Computed values

MgZrZn11 intermetallic in No. 12 by r2SCAN => elastic tensor component C46 -0.5 GPa
thallium cadmium tin sulfide (Tl2CdSnS4) in No. 121 by r2SCAN+rVV10 => rigidity modulus 15.0 GPa, tensile modulus 39.4 GPa, Poisson ratio 0.31, density 6.29 g/cm³, B 33.4 GPa, universal anisotropy index A^U 1.1
plutonium tantalum oxide (PuTaO6) in No. 12 by HSE06 => calculated bandgap energy 2.2 eV
copper scandium selenide (CuSc5Se4) in No. 87 by r2SCAN => average Bader charge of Cu -1.97 e, average Bader charge of Sc 1.58 e, average Bader charge of Se -1.48 e
yttrium cadmium indium sulfide (YCdInS4) in No. 74, neutral vacancy on the indium sublattice (V_In), In-rich by r2SCAN => formation energy 4.9 eV
TaON in No. 12, carbon on the oxygen site (C_O), site 4i at 0.36 0 0.79, in the growth that favours it most by r2SCAN with HSE06 band edges (remark: further charges may be stable) => defect formation energy of the +4 charge state for EF at the valence band edge -3.81 eV, defect formation energy of the +3 charge state for EF at the valence band edge -1.28 eV, defect formation energy of the +2 charge state for EF at the valence band edge 0.67 eV, defect formation energy of the +1 charge state for EF at the valence band edge 2.56 eV, defect formation energy of the 0 charge state for EF at the valence band edge 4.62 eV, defect formation energy of the -1 charge state for EF at the valence band edge 6.21 eV
SrLaMnTiO6 in No. 1 by r2SCAN+U => La 5d electron count per atom (filled states) 1.1, normalized first moment of the occupied La 5d projected density of states about the VBM -3.80 eV, La 4f electron count per atom (filled states) 0.2, normalized first moment of the occupied La 4f projected density of states about the VBM -2.84 eV, Mn 3d electron count per atom (filled states) 4.9, normalized first moment of the occupied Mn 3d projected density of states about the VBM -3.92 eV
LaY2Ga intermetallic in No. 123 by r2SCAN => wavelength of the reflectance dip 570 nm, R_min at the reflectivity dip 53 %
HfNb2WO10 in P4mm by r2SCAN => lowest zone-centre optic mode frequency (negative when imaginary) -30.97 cm^-1
Ho5Rh3 intermetallic in No. 193 by r2SCAN => atomic volume 23 Å^3/atom [measured: volume 22.50 Å³/atom (diffraction)]
calcium neptunium fluoride (Ca2NpF8) in No. 139 by r2SCAN => Np-site μ_spin magnitude (incl. SOC) 2.52 μB, total ms (with SOC) 2.88 μB per formula unit
MnSi2, (001) film, about 15 Å thick by LDA => work function φ 4.7 eV
alpha-Zn2V2O7 in No. 15, zinc self-interstitial (Zn_i) by r2SCAN with HSE06 band edges (remark: further charges may be stable) => N_unpaired (q = +2) 0.00, N_unpaired (q = +1) 1
LaAg2Zn4 in I4/mmm by r2SCAN => Zn 3d electron count per atom (filled states) 10, Zn 3d-band center vs. EF (occupied states) -7.69 eV
nickel selenide (Ni3Se8) in No. 148 by r2SCAN (remark: the magnetic order is undecided) => total magnetic moment per atom 0.1 μB/atom
CuHg2BS4 in No. 82 by TASK => calculated direct–fundamental bandgap difference (TASK) 0.00 eV
Cd5S3Te2 in I-4m2 by rev-vdW-DF2 => lowest zone-centre optic mode frequency (negative when imaginary) 26.13 cm^-1
cesium thallium vanadium bromide (Cs2TlVBr6) in No. 225 by r2SCAN+U+rVV10 => first-neighbor distance r(V–Br) 2.55 Å, first-neighbor distance r(Tl–Br) 3.09 Å, first-neighbor distance r(Cs–Br) 3.99 Å
magnesium cobalt chromium oxide (MgCoCr4O8) in No. 119 by r2SCAN+U => mean Bader atomic volume of magnesium 5.2 Å3, mean Bader atomic volume of cobalt 11.2 Å3, mean Bader atomic volume of chromium 7.6 Å3, mean Bader atomic volume of oxygen 12.3 Å3
yttrium magnesium aluminum sulfide (YMgAlS4) in No. 74 by r2SCAN => electron effective mass m* 0.37 mₑ
NaTe3 in P-3c1 by r2SCAN+rVV10 shifted to the HSE06 gap => index of refraction at 589 nm for light polarized perpendicular to the c-axis 2.18, RI at 589 nm (along c) 2.63
strontium bismuth oxide (SrBiO3) in No. 167, hole carriers by r2SCAN + spin-orbit coupling (remark: The undoped crystal's own electrons and holes change the coefficient by 10 μV/K or more up to 10²¹ per cm³ at 300 K, up to 10²¹ at 600 K and up to 10²¹ at 900 K, and the second set's often at heavier doping and lower temperature too. Those values hang on the overlap, and on giving electrons and holes the same relaxation time. r2SCAN can close a real gap. HSE06 gives these bands no gap) => peak τ-scaled power factor σS²/τ at 300 K 0.55 ×10¹⁰ W/(m K² s), peak τ-scaled power factor σS²/τ at 600 K 1.0 ×10¹⁰ W/(m K² s), peak τ-scaled power factor σS²/τ at 900 K 0.77 ×10¹⁰ W/(m K² s)
copper tin fluoride (Cu2SnF8) in No. 12 by r2SCAN and HSE06 => high-frequency dielectric constant ε∞ 2.33, lattice contribution to the static dielectric constant 4.44, RI 1.53, birefringence Δn 0.060, below-gap reflectance 0.043, electronic polarizability αe 10.0 Å³ per formula unit
strontium palladium silver antimonide (Sr2Pd3AgSb4) in No. 115 by r2SCAN => Pd 4d electron count per atom (filled states) 9.4, Pd 4d-band center vs. EF (occupied states) -3.25 eV, Ag 4d electron count per atom (filled states) 9.8, Ag 4d-band center vs. EF (occupied states) -5.16 eV, Sb 5s electron count per atom (filled states) 1.7, Sb 5s-band center vs. EF (occupied states) -9.54 eV
gillespite I (BaFeSi4O10) by optB86b-vdW => μ_spin(Fe) 3.32 μB
Ag2ZnSnTeS3 in No. 8 by r2SCAN+rVV10 => elastic tensor component C46 -0.8 GPa
AgAsS2 in C2/c by r2SCAN => energy above the convex hull 41 meV/atom, cohesive energy Ec 3.05 eV atom⁻¹, density 4.97 g/cm³ [measured: AgAsS2 (smithite, C2/c): density 4.926 g/cm³ (calculated from measured cell, X-ray)]
Y3Mg2Rh3Zn intermetallic in No. 38 by r2SCAN (remark: metallic, and in good metals electrons carry most of the heat) => B/G 2.68, longitudinal sound velocity vL 4.64 km/s, transverse speed of sound 2.32 km/s, average elastic wave velocity vm 2.60 km/s, Debye temperature 285 K, amorphous limit of the lattice thermal conductivity 0.70 W/m-K
KRu4O8 in I4/m by r2SCAN => rigidity modulus 53 GPa
Ba3Rh2Au2 intermetallic in No. 12 by r2SCAN => rigidity modulus 17.5 GPa, tensile modulus 45.9 GPa, Poisson ratio 0.31, density 8.00 g/cm³, B 39.8 GPa, universal anisotropy index A^U 0.37
GdNiO3 in Pnma by r2SCAN+DMFT at 600 K => DMFT magnetic-ion character of the band-edge states (lesser of the two edge values, 0 if there is no gap or a broad band defines it) 0.00 %
Bi4Si3O12 in I-43d, Pt substituting for Bi, 1 in 8 by PBEsol => total spin magnetic moment of the cell 1 μB, maximum local spin moment 0.466 μB